First-principles data

At the PBEsol+DMFT level, niobium arsenide (NbAs) in I4₁md, No. 109 shows a Sommerfeld coefficient γ of 0.350 mJ/(mol K²). Measurements on NbAs (I41md) find a Sommerfeld coefficient of 0.09 mJ/(mol K²) (below 7 K, by thermal relaxation calorimetry, on three single crystals together).